First-principles data

Within DFT (r2SCAN), B₂CoTa₂(201) surface (No. 127) is found to have a surface formation energy of 3.06 J/m2.
HfCoNiSi2 (I-4m2) was studied in DFT (r2SCAN) (remark: metallic, and in good metals electrons carry most of the heat), where its K/μ equals 1.84, its P-wave velocity VP equals 6.07 km/s, its shear wave velocity equals 3.41 km/s, its average sound velocity equals 3.79 km/s, its Debye temperature equals 476 K and its κ_min equals 1.3 W/m·K.
Within DFT (r2SCAN), the 99Ru Mössbauer spectrum of Ti3FeRu4 (P4/mmm) is found to have an average isomer shift relative to Ru metal of -0.04 mm/s.
Ca₂Ni₃P₄ (No. 115) was studied in DFT (r2SCAN), where its Ca 3d contribution to N(EF) in states per eV per Ca atom equals 0.21, its Ni 3d contribution to N(EF) in states per eV per Ni atom equals 0.63 and its P 3p contribution to N(EF) in states per eV per P atom equals 0.33.
Within r2SCAN+rVV10, Cs₂SiTe₄ (No. 12) is found to have a Vzz at the Si nucleus of -2.32 ×10²¹ V/m² and a quadrupole asymmetry parameter for silicon of 0.19.
double perovskite Ba₂InO₆Ta was studied in r2SCAN0, where its calculated VBM–CBM gap equals 7.10 eV.
AlF₆LiRb₂ (No. 225) was studied in DFT (r2SCAN), where its static εr equals 9.9.
Within hybrid DFT (HSE06), Co₂Ni₃Ru₃ (No. 71) (remark: doubtful) is found to have a volume per atom of 12.6 Å3/atom.
Within DFT (r2SCAN), HO₄STl (No. 11) is found to have a formation energy from the elements of -1.31 eV atom⁻¹.
As measured, undoped Sr2SnO4 (Cmce) has an optical gap of 4.6 eV (roughly, at an unstated temperature, by optical absorption). Within r2SCAN+D3(BJ)-ATM, Re substituting for Sr in Sr2SnO4 (P42/ncm) (1 in 8) (remark: doubtful) is found to have a calculated maximum gap around the Fermi energy of 1.264 eV.
Ge₂SSe₅Sn (No. 8) was studied in r2SCAN+D3(BJ) (remark: doubtful), where its direction-averaged hole mass mh (harmonic mean) equals 0.409 m_0.
Within DFT (r2SCAN), Au2GaBi (R-3m) is found to have an ε2 at 0.5 eV excluding the intraband (Drude) term of 58, an ε2 at 0.75 eV excluding the intraband (Drude) term of 63, an ε2 at 1 eV excluding the intraband (Drude) term of 60, an ε2 at 1.25 eV excluding the intraband (Drude) term of 48, an ε2 at 1.5 eV excluding the intraband (Drude) term of 30 and an ε2 at 2 eV excluding the intraband (Drude) term of 17.
Within hybrid DFT (HSE06), O₁₀Pb₂RbTa₃ (No. 123) is found to have a calculated VBM–CBM gap of 3.14 eV.
CKN (No. 62) was studied in DFT (r2SCAN), where its minimum optical phonon frequency ω_min at the Γ point (imaginary modes negative) equals 16.51 cm^-1.
Within AMSET without the carriers' screening of phonons (r2SCAN's bands fitted to HSE06's, with spin-orbit coupling), S₂Sc₂Se (No. 70) (temperature: 600, bands: hse06, carriers: electrons, doping: 19) is found to have an AMSET electron drift mobility at T = 600 K of 20 cm²/(V s), an AMSET-calculated n-type mobility at 600 K along the axis with the second-highest mobility of 21 cm²/(V s), a fraction of electron scattering due to polar phonons in the pure crystal at 600 K of 98 %, an electron POP scattering rate at 600 K (undoped crystal) of 177.1 per ps, an electron mobility at n = 10¹⁹ cm⁻³ and 600 K (AMSET) of 18 cm²/(V s) and a σ (AMSET, ne = 10¹⁹ cm⁻³, T = 600 K) of 29 S/cm.
distorted antiperovskite AsCa₃N was studied in DFT (r2SCAN), where its Vzz at the As nucleus equals 2.97 ×10²¹ V/m², its quadrupole asymmetry parameter for arsenic equals 0.74, its absolute value of eQV_zz/h at the arsenic nucleus equals 22.3 MHz, its highest NQR transition frequency for As equals 12.1 MHz, its Vzz at the N nucleus equals -0.178 ×10²¹ V/m² and its quadrupole asymmetry parameter for nitrogen equals 0.86.